Simulation summary

## PbCd5Te5S (R3)
PBEsol+D3(BJ) results
volume: 32.8 Å³/atom

## Rb3Sb2Br9 (P-3m1)
r²SCAN+D4 results
volume: 36.5 Å³/atom
experimental value: volume = 37.89 Å³/atom (diffraction)

## Pd5Ni2 (I4/mmm)
DFT-PBEsol results
volume: 13.4 Å³/atom

## Ti2WB2 (P4/mbm)
DFT-PBEsol results
volume: 11.3 Å³/atom

## Ba2Nb2O7 (C2/m), at 16 GPa
hybrid DFT (HSE06) results
volume: 13.7 Å³/atom

## GdCdSn2 (P4/mmm)
DFT (r2SCAN) results
volume: 25.0 Å³/atom

## VNiSi (P-62m)
AM05 results
remark: not the ground state; doubtful
volume: 11.8 Å³/atom

## Sc2Mg2Zn (I4/mmm)
DFT (r2SCAN) results
volume: 21.3 Å³/atom

## GaSe2 (P-1)
r²SCAN+rVV10 results
volume: 25.6 Å³/atom

## Ag2CeN2 (P-3m1), +2.4% (0001) biaxial strain
r²SCAN-L results
volume: 15.5 Å³/atom

## Y2Zr4Al3C3 (C2/c)
DFT (r2SCAN) results
volume: 18.2 Å³/atom

## C10H8I2N2Pt (C2/c), at 1 GPa
HSE06+D3 results
volume: 12.3 Å³/atom
experimental value: C10H8I2N2Pt (C2/c) at ambient pressure: volume = 13.24 Å³/atom (295 K, diffraction)

## Na2Ni3 (C2/m)
DFT-PBEsol results
volume: 16.7 Å³/atom

## tetragonal ZrO2
r²SCAN+D3(BJ) results
volume: 11.2 Å³/atom
experimental value: volume = 11.16 Å³/atom (diffraction)

## LaCe5N6 (C2/m)
DFT (r2SCAN) results
volume: 16.7 Å³/atom

## C6H6N4O3Pb (P21/c)
r²SCAN+rVV10 results
volume: 10.1 Å³/atom
experimental value: volume = 10.72 Å³/atom (298 K, diffraction)

## Pt2Cu2AsPS4 (Cm), under an applied pressure of 8 GPa
HISS+SOC results
volume: 15.9 Å³/atom

## CuPd2F6 (P-1)
DFT (r2SCAN) results
volume: 13.2 Å³/atom

## SrLa2CuO5 (C2/m)
DFT (r2SCAN) results
volume: 15.3 Å³/atom

## In2GaAl2N5 (I-4m2)
PET-OMAD-S (machine-learned potential) results
volume: 12.5 Å³/atom

## LiCrZrS4 (Imma)
DFT (r2SCAN) results
volume: 19.8 Å³/atom

## Zr4Co3Ga16 (P4/mmm)
DFT (r2SCAN) results
volume: 15.9 Å³/atom

## Pr2Ir2Ga (C2/c)
DFT (r2SCAN) results
volume: 21.9 Å³/atom

## Ti2Au2AlTl (P-4m2)
hybrid DFT (HSE06) results
volume: 19.8 Å³/atom